trigonal VNbCN [No. 156], on the lattice of HfNbCN by PBE -> density of states within about 0.2 eV of the Fermi level 0.694 states/eV per atom, mean Fermi velocity 2.879 10⁵ m/s
fcc Cu by PBEsol -> density of states within about 0.2 eV of the Fermi level 0.298 states/eV per atom, mean Fermi velocity 10.87 10⁵ m/s, Drude plasma energy (mean over directions) 9.089 eV, resistivity times mean free path, ρλ (mean over directions) 6.509 10⁻¹⁶ Ω m²; vs measured: plasma energy = 8.4 eV (300 K, infrared Drude fit)
Heusler LiNi2Ge [Fm-3m] by r2SCAN -> density of states within about 0.2 eV of the Fermi level 0.622 states/eV per atom, mean Fermi velocity 4.832 10⁵ m/s, shear modulus (Hill average) 44.44 GPa, Young's modulus (Hill average) 121.4 GPa, elastic constant C11 162.5 GPa, elastic constant C12 145.4 GPa
tetragonal Pb2ZnSe2Te [No. 139], on the lattice of Pb2SnSe2Te by SCAN -> density of states within about 0.2 eV of the Fermi level 0.260 states/eV per atom
cubic HfRh3 [No. 221], -1.2% biaxial strain in the (001) plane by PBE+SOC -> density of states within about 0.2 eV of the Fermi level 0.853 states/eV per atom, mean Fermi velocity 4.373 10⁵ m/s
cubic AgCNi3 [No. 221], on the lattice of MgCNi3 by revPBE -> density of states within about 0.2 eV of the Fermi level 0.872 states/eV per atom, spin polarisation near the Fermi level 14.11 %, largest spin moment on one atom 0.218 μB
hexagonal YAuGe [No. 186], (11-20)-oriented surface, 4.4 Å film by PBEsol (remark: doubtful) -> density of states within about 0.2 eV of the Fermi level 0.425 states/eV per atom
TiN [Fm-3m], on the lattice of TiC by r2SCAN -> density of states within about 0.2 eV of the Fermi level 0.452 states/eV per atom, mean Fermi velocity 6.724 10⁵ m/s, Drude plasma energy (mean over directions) 7.403 eV, resistivity times mean free path, ρλ (mean over directions) 6.267 10⁻¹⁶ Ω m²; vs measured: unstrained TiN (Fm-3m): plasma energy = 7 eV
CdSiSeTe2, nanosheet, -0.5% uniaxial strain in its plane, at right angles to a shortest lattice vector by WC (remark: doubtful) -> density of states within about 0.2 eV of the Fermi level 0.371 states/eV per atom
tetragonal TaCoNiAl [No. 99], on the lattice of TaRuNiAl by PBEsol -> density of states within about 0.2 eV of the Fermi level 1.039 states/eV per atom, mean Fermi velocity 3.003 10⁵ m/s, spin polarisation near the Fermi level 0.23 %, largest spin moment on one atom 0.535 μB, Drude plasma energy (mean over directions) 4.739 eV, Drude plasma energy (in the basal plane) 4.839 eV
B2 RuAl [No. 221] by WC -> density of states within about 0.2 eV of the Fermi level 0.778 states/eV per atom, mean Fermi velocity 5.664 10⁵ m/s, Drude plasma energy (mean over directions) 7.875 eV, resistivity times mean free path, ρλ (mean over directions) 5.543 10⁻¹⁶ Ω m²
orthorhombic HfTiN2 [No. 59], (001)-oriented surface, 12.5 Å film by PBE -> density of states within about 0.2 eV of the Fermi level 0.540 states/eV per atom
YNi2 [Fd-3m] by r2SCAN (remark: doubtful) -> density of states within about 0.2 eV of the Fermi level 0.482 states/eV per atom
CuRu3Al2 [P-3m1], on the lattice of NbRu3Al2 by optB88-vdW -> density of states within about 0.2 eV of the Fermi level 1.259 states/eV per atom
NaZnSb [P4/nmm] by LDA (VWN) -> density of states within about 0.2 eV of the Fermi level 0.117 states/eV per atom
cubic Ta [No. 229], at 4.5 GPa by optB88-vdW -> density of states within about 0.2 eV of the Fermi level 1.339 states/eV per atom, mean Fermi velocity 6.037 10⁵ m/s, Drude plasma energy (mean over directions) 9.086 eV, resistivity times mean free path, ρλ (mean over directions) 4.111 10⁻¹⁶ Ω m²; vs measured: Ta (Im-3m) at ambient pressure: plasma energy = 7.2 eV (295 K, Drude fit)
tetragonal TiSb2 [No. 140], +1.5% biaxial strain in the (001) plane, other dimensions held by vdW-DF2 (remark: doubtful) -> density of states within about 0.2 eV of the Fermi level 0.399 states/eV per atom
TiAl3-type InPd3 by PBE -> density of states within about 0.2 eV of the Fermi level 0.427 states/eV per atom, mean Fermi velocity 6.177 10⁵ m/s
hcp Re [P63/mmc], +2.4% biaxial strain in the (0001) plane by PBE -> density of states within about 0.2 eV of the Fermi level 0.951 states/eV per atom, mean Fermi velocity 4.335 10⁵ m/s, energy relative to the unstrained cell 35.80 meV/atom, mean in-plane stress, positive in tension 14.77 GPa
tetragonal NiPtCu2 [No. 139] by r2SCAN (remark: doubtful) -> density of states within about 0.2 eV of the Fermi level 0.908 states/eV per atom
tetragonal CaRu2P2 [No. 139] by PBEsol -> density of states within about 0.2 eV of the Fermi level 0.287 states/eV per atom, Drude plasma energy (mean over directions) 4.221 eV, Drude plasma energy (in the basal plane) 3.892 eV, Drude plasma energy (along c) 4.811 eV, resistivity times mean free path, ρλ (mean over directions) 17.34 10⁻¹⁶ Ω m², resistivity times mean free path, ρλ (in the basal plane) 20.20 10⁻¹⁶ Ω m²
tetragonal ZrAl3, at 5 GPa by r2SCAN -> density of states within about 0.2 eV of the Fermi level 0.246 states/eV per atom
cubic VZn3 [No. 221], at 4 GPa by PBEsol -> density of states within about 0.2 eV of the Fermi level 0.461 states/eV per atom, mean Fermi velocity 3.810 10⁵ m/s, shear modulus (Hill average) 81.93 GPa, Young's modulus (Hill average) 208.7 GPa, elastic constant C11 225.8 GPa, elastic constant C12 117.8 GPa
CaCu2Si2 [I4/mmm] by r2SCAN -> density of states within about 0.2 eV of the Fermi level 0.290 states/eV per atom, Drude plasma energy (mean over directions) 5.904 eV, Drude plasma energy (in the basal plane) 5.548 eV, Drude plasma energy (along c) 6.557 eV, resistivity times mean free path, ρλ (mean over directions) 12.44 10⁻¹⁶ Ω m², resistivity times mean free path, ρλ (in the basal plane) 14.16 10⁻¹⁶ Ω m²